CaTiF₆ (Fm3̄m, no. 225) by r²SCAN-L → energy of formation -3.76 eV/atom
TlCuSe2 (I-42d) by r²SCAN+rVV10, corrected for spin-orbit coupling → energy of formation -0.27 eV/atom; vs lab value: formation enthalpy -98 kJ/mol, or -0.254 eV per atom (at 298 K, by electromotive force measurements)